Calculated properties

Formula & Symmetry & Method & Result & experiment \\
\hline
Sc$_{3}$Pd$_{2}$Au$_{2}$ & C2/m, monoclinic & r2SCAN & shear modulus 33.7 GPa; elastic modulus 92.1 GPa; Poisson's ratio 0.37; density 9.74 g cm⁻³; hydrostatic bulk modulus 114 GPa; universal anisotropic index 1.3 & - \\
Ag3In & I4/mmm & r2SCAN & shear modulus 20.1 GPa; elastic modulus 56.2 GPa; Poisson's ratio 0.40; density 9.92 g cm⁻³; hydrostatic bulk modulus 92.1 GPa; universal anisotropic index 5.5 & Ag3In (alloy, P63/mmc): Young's modulus 82.3 GPa (303 K, nanoindentation) \\
Na$_{3}$B$_{6}$O$_{10}$Br & Pnma, orthorhombic & r2SCAN & shear modulus 32.8 GPa; elastic modulus 79.6 GPa; Poisson's ratio 0.21; density 2.62 g cm⁻³; hydrostatic bulk modulus 42.0 GPa; universal anisotropic index 1.4 & - \\
Ni$_{5}$SiSb & P4/mmm, tetragonal & r2SCAN & shear modulus 69.6 GPa; elastic modulus 185 GPa; Poisson's ratio 0.33; density 8.37 g cm⁻³; hydrostatic bulk modulus 177 GPa; universal anisotropic index 0.73 & - \\
Sc6VBi2 & P-62m & r2SCAN & shear modulus 42.9 GPa; elastic modulus 106 GPa; Poisson's ratio 0.23; density 5.71 g cm⁻³; hydrostatic bulk modulus 65.7 GPa; universal anisotropic index 0.20 & - \\
MnCr2WO8 & Cmmm & r2SCAN+U & shear modulus 117 GPa; elastic modulus 299 GPa; Poisson's ratio 0.28; density 6.44 g cm⁻³; hydrostatic bulk modulus 227 GPa; universal anisotropic index 2.0 & - \\
tetraphosphorus triselenide & Pnma, orthorhombic & r2SCAN+D4 & shear modulus 5 GPa; elastic modulus 14 GPa & - \\
BaAg & Cmcm, orthorhombic & r2SCAN & shear modulus 10.9 GPa; elastic modulus 28.3 GPa; Poisson's ratio 0.29; density 5.59 g cm⁻³; hydrostatic bulk modulus 22.7 GPa; universal anisotropic index 0.33 & BaAg (FeB type, Pnma): density 5.68 g/cm³ (X-ray diffraction) \\
ScZrB$_{4}$ & Immm, orthorhombic & r2SCAN & shear modulus 225 GPa; elastic modulus 504 GPa; Poisson's ratio 0.12; density 4.88 g cm⁻³; hydrostatic bulk modulus 220 GPa; universal anisotropic index 0.09 & - \\
Cs$_{2}$NiO$_{2}$ & I4/mmm, tetragonal & r2SCAN & shear modulus 10 GPa; elastic modulus 27 GPa & - \\
ZrPdZnIn & F-43m & r2SCAN & shear modulus 36.0 GPa; elastic modulus 98.7 GPa; Poisson's ratio 0.37; density 8.83 g cm⁻³; hydrostatic bulk modulus 129 GPa; universal anisotropic index 3.5 & - \\
C10H11NO2 & P-1 & r2SCAN+rVV10 & shear modulus 7.6 GPa; elastic modulus 19.6 GPa; Poisson's ratio 0.29; density 1.44 g cm⁻³; hydrostatic bulk modulus 14.3 GPa; universal anisotropic index 3.7 & - \\
ScTi$_{2}$Ru$_{3}$ & Cmmm, orthorhombic & r2SCAN & shear modulus 98 GPa; elastic modulus 254 GPa & - \\
V$_{3}$GaC & Cmcm, orthorhombic & r2SCAN & shear modulus 93 GPa; elastic modulus 240 GPa & - \\
Ti5NbIn6 & Immm & r2SCAN & shear modulus 59.5 GPa; elastic modulus 149 GPa; Poisson's ratio 0.25; density 7.37 g cm⁻³; hydrostatic bulk modulus 100 GPa; universal anisotropic index 0.85 & - \\
MgAgIn & P-62m & r2SCAN & shear modulus 13.3 GPa; elastic modulus 37.3 GPa; Poisson's ratio 0.40; density 6.73 g cm⁻³; hydrostatic bulk modulus 59.8 GPa; universal anisotropic index 8.8 & - \\